When TiTaCN (P4/mmm, No. 123) (on the lattice of HfTaCN) is calculated with LDA, the computed VBM–CBM gap is 0.00 eV.
We ran GW (G₀W₀@PBE) on zinc-blende LiI and found that its computed VBM–CBM gap is 6.38 eV. Experimentally, LiI (Fm-3m) has a band gap of 5.9 eV.
When KSbSe2 (Pm) is calculated with HSE, the computed VBM–CBM gap is 0.72 eV.
When GeCl2 (Pnma) is calculated with DD-RSH-CAM with spin-orbit coupling, the computed VBM–CBM gap is 4.66 eV.
We ran HSE on CsCuZrTe3 (P2/m) and found that its computed VBM–CBM gap is 0.00 eV.
We ran DD-r²SCANH with spin-orbit coupling on SrCa2I6 (P-31m) and found that its computed VBM–CBM gap is 5.70 eV.
When 2H-LiNbS₂ (at 3 GPa) is calculated with GW (G₀W₀@PBE), the computed VBM–CBM gap is 1.06 eV.
When Cs2Po (Pnma) is calculated with HSE, the computed VBM–CBM gap is 2.02 eV.
When InGa₃P₄ (P4̄m2, No. 115) is calculated with HSE, the computed VBM–CBM gap is 2.23 eV.
We ran HSE on Bi2InS4I (C2/m) and found that its computed VBM–CBM gap is 2.04 eV.
We ran HSE on KMgBr₃ (P6₃/mmc, No. 194) and found that its computed VBM–CBM gap is 5.07 eV.
We ran GW (G₀W₀@PBE) on rock-salt NaF (Fm3̄m, No. 225) (at 1.5 GPa) and found that its computed VBM–CBM gap is 10.89 eV. Experimentally, NaF (Fm-3m) at ambient pressure has a band gap of 11.5 eV (approximate value).
We ran HSE on Na₈(HPO₄)(PO₄)₂ (Pmn2₁, No. 31) and found that its computed VBM–CBM gap is 5.62 eV.
When ScAl2N3 (P3m1) (on the lattice of GaAl2N3) is calculated with PBEsol0, the computed VBM–CBM gap is 4.87 eV.
We ran r²SCANh on WTeO₆ (R32, No. 155) (2 + 2 superlattice) and found that its computed VBM–CBM gap is 2.98 eV.
We ran HSE on beta-GaO(OH) and found that its computed VBM–CBM gap is 5.21 eV. Measurements on GaO(OH) (Pnma) find a band gap of 4.9 eV (nanostructure, UV-vis absorption).